Formula & Space group & System & Theory & Remark & Result \\
\hline
CuCrP$_{2}$Se$_{6}$ & No. 5 & - & r²SCAN & - & volume 23 Å³/atom \\
MgAgAs-type ErPdSb & - & - & r²SCAN & - & density 9.48 g/cm³; energy above competing phases -164 meV/atom \\
Ti$_{2}$VSn$_{2}$S$_{10}$ & No. 12 & freestanding sheet, 2-layer slab & rVV10 & - & net magnetic moment 0.1 μB/atom \\
Ba$_{2}$YGeSe$_{5}$ & No. 36 & - & r2SCAN+rVV10 & - & electrons per atom (filled shells, Ba 5p) 6.0; band centre from the Fermi level (filled shells, Ba 5p) -13.59 eV; electrons per atom (filled shells, Y 4d) 1.7; electrons per atom (filled shells, Ge 4s) 1.5; band centre from the Fermi level (filled shells, Ge 4s) -8.97 eV; electrons per atom (filled shells, Ge 4p) 2.2 \\
RbRh(PO$_{4}$)$_{2}$ & No. 12 & - & r2SCAN shifted to the HSE06 gap & - & refractive index at long wavelengths 2.82; electronic permittivity 7.94; refractive index at 589 nm 0.79; birefringence at long wavelengths 0.829; birefringence at 589 nm 0.637; onset of direct absorption at 1 per μm 1.09 eV \\
Ac$_{3}$FeAl$_{2}$O$_{9}$ & No. 164 & - & r2SCAN+U & - & shear modulus 123 GPa; Young's modulus 304 GPa \\
tetragonal MgAg$_{2}$SiTe$_{4}$ & I-4, No. 82 & - & r²SCAN & - & density 5.17 g/cm³; energy above competing phases 6 meV/atom; cohesive energy 2.99 eV/atom \\
BaAu2Ge2 & I4/mmm & - & r²SCAN & - & unscreened plasma energy of free electrons 5.89 eV; least unscreened plasma energy over polarisations 3.87 eV; lowest plasmon 11.57 eV; plasmonic quality −ε1/ε2 at 633 nm 0.74; sunlight absorbed by an opaque piece 36 % \\
Li$_{3}$P$_{7}$ & No. 19 & $\mathrm{As_{P}}$, 4a site (0.03, 0.93, 0.23), most favorable growth conditions for the defect & r2SCAN with HSE06 band edges & further charges may be stable & formation energy with Fermi level in mid gap 0.08 eV \\
Ba2Al3 & C2/c & - & r²SCAN & - & states at the Fermi level per eV per atom of its element (Ba 5d) 0.49; states at the Fermi level per eV per atom of its element (Al 3p) 0.32 \\
SrBi$_{2}$O$_{4}$ & No. 12 & $\mathrm{Pb_{Bi}}$, Wyckoff site 4i, x = 0.42, y = 0, z = 0.73 & r2SCAN+rVV10 with HSE06 band edges & - & zero phonon line (electron capture at charge 0) 2.52 eV; relaxation energy (electron capture at charge 0) 0.72 eV; mean phonon energy (electron capture at charge 0) 41 meV; lower bound on the Huang Rhys factor (electron capture at charge 0) 17.5; classical barrier to nonradiative capture (electron capture at charge 0) 1.13 eV; emission peak if radiative (electron capture at charge 0) 1.80 eV \\
La$_{4}$SnTeSe$_{2}$ & No. 139 & - & PBEsol & - & density of states within about 0.2 eV of the Fermi level 0.457 states/eV per atom \\
KNF5 & C2/m & - & r2SCAN+rVV10 & - & elastic constant (C11) 29.2 GPa; elastic constant (C12) 17.3 GPa; elastic constant (C13) 3.3 GPa; elastic constant (C22) 38.7 GPa; elastic constant (C23) 7.2 GPa; elastic constant (C33) 17.0 GPa \\
Sc$_{2}$ZrIr$_{2}$ & No. 164 & - & r²SCAN & - & permittivity at 633 nm (ε1) 12; permittivity at 633 nm (ε2) 24 \\
NbCoB$_{2}$ & No. 62 & (010) surface, 7.9 Å thick film & HISS & doubtful: it includes the strain energy of another functional's geometry & surface energy 3.7 J/m2 \\
SnGe$_{3}$O$_{8}$ & No. 154 & - & r²SCAN & - & bulk modulus 33 GPa \\
BaPo & Fm-3m & temperature: 300, mass of: Ba, mass: 60.0 & Boltzmann equation in the hybrid HSE06, with Ba's mass set to 60 & - & mean lattice thermal conductivity at 300 K by the Boltzmann equation in HSE06, with one element's mass changed 4.14 W/(m K); lattice thermal conductivity in its best direction at 300 K by the Boltzmann equation in HSE06, with one element's mass changed 4.14 W/(m K); lattice thermal conductivity in its worst direction at 300 K by the Boltzmann equation in HSE06, with one element's mass changed 4.14 W/(m K); ratio of the best direction's lattice thermal conductivity to the worst's at 300 K by the Boltzmann equation in HSE06, with one element's mass changed 1.00; mean lattice thermal conductivity with one isotope of each element at 300 K by the Boltzmann equation in HSE06, with one element's mass changed 4.14 W/(m K); mean width of the phonons, as a share of their frequency, at 300 K by the Boltzmann equation in HSE06, with one element's mass changed 2.26 % \\
Sr$_{2}$La$_{2}$O$_{5}$ & No. 64 & - & an estimate of Ce³⁺'s light (PBEsol ΔSCF and a learned potential's force constants, scaled to measurement) & - & estimated energy of Ce³⁺'s 5d-4f emission 2.30 eV \\
CaAgYZn & No. 99 & - & LAK & - & mean Fermi velocity 4.324 10⁵ m/s \\
Ag2SiTe3 & Imm2 & - & r2SCAN+rVV10 & - & states at the Fermi level per eV per atom of its element (Ag 4d) 0.039; states at the Fermi level per eV per atom of its element (Si 3p) 0.11; states at the Fermi level per eV per atom of its element (Te 5s) 0.009; states at the Fermi level per eV per atom of its element (Te 5p) 0.15 \\
CrSeS & No. 160 & - & r2SCAN+rVV10 & - & field gradient Vzz (Cr) -1.26 ×10²¹ V/m²; field gradient's asymmetry (Cr) 0.00; quadrupole coupling size (Cr) 4.58 MHz; highest NQR line (Cr) 2.29 MHz; field gradient Vzz (Se) -14.7 ×10²¹ V/m²; field gradient's asymmetry (Se) 0.00 \\
BaAcAgS$_{3}$ & No. 63 & - & r2SCAN+rVV10 & - & energy above hull 9 meV/atom; cohesive energy 5.02 eV/atom; density 5.78 g/cm³; formation energy with spin-orbit coupling -1.936 eV/atom \\
ThSiO4 & I41/amd & - & r²SCAN & - & bulk modulus 177 GPa \\
MgAg$_{3}$Al & No. 14 & - & r²SCAN & - & states at the Fermi level 0.29 per eV per atom \\